First-principles data

Calculations on RaMoO4 in I41/a with r2SCAN meta-GGA yield an average volume per atom of 17.9 Å3/atom.
Calculations on Zn3Hg3Se2S4 in Cm, #8 with DFT (PBEsol) yield an average volume per atom of 23.2 Å3/atom.
Calculations on VFeCoBe in F-43m, #216 with r2SCAN meta-GGA yield an average volume per atom of 10.0 Å3/atom.
With r2SCAN meta-GGA, we obtain for Ti4C2ON in R-3m, #166 an average volume per atom of 9.9 Å3/atom.
With DFT (PBEsol), we obtain for Hg3Zn3Se4Te2 in Cm, #8 (at 2 GPa) an average volume per atom of 26.4 Å3/atom.
Calculations on TaSi6CGe6 in Cm, #8 with DFT (PBEsol) yield an average volume per atom of 19.6 Å3/atom.
Calculations on antiperovskite Ca3SnO with r2SCAN meta-GGA yield an average volume per atom of 22.4 Å3/atom. Measurements on it find a volume of 22.59 Å³/atom (diffraction).
Calculations on RuGa3 in P4_2/mnm, #136 with r2SCAN meta-GGA yield an average volume per atom of 17.5 Å3/atom. In experiments on RuGa3 (P42/mnm), the volume is 17.56 Å³/atom (diffraction).
Calculations on NiCdF6 in R-3, #148 (-1% strain applied along the [0001] axis) with PET-OMat-S (machine-learned potential) yield an average volume per atom of 13.2 Å3/atom.
With PET-MAD-S 1.6 (machine-learned potential), we obtain for NiAs-type MgS in P63/mmc an average volume per atom of 17.7 Å3/atom. Experimentally, MgS (Fm-3m) has a volume of 17.61 Å³/atom (diffraction).
With HSE06 hybrid DFT, we obtain for antiperovskite Mn3ZnN an average volume per atom of 13.3 Å3/atom. In the lab, it shows a volume of 11.88 Å³/atom (diffraction).
Calculations on LaRuSiO5 in Pbam, #55 with r2SCAN+rVV10 yield an average volume per atom of 11.5 Å3/atom.
Calculations on Zr3GeSi in Cmmm with r2SCAN meta-GGA yield an average volume per atom of 19.1 Å3/atom.
With PET-MAD-S 1.6 (machine-learned potential), we obtain for PbCd3Se2Te2 in Amm2, #38 an average volume per atom of 32.7 Å3/atom.
With r2SCAN-L, we obtain for Sr4AsBiO in I4mm an average volume per atom of 29.8 Å3/atom.
Calculations on Al5P2As2Sb in R3m with r2SCAN meta-GGA yield an average volume per atom of 23.1 Å3/atom.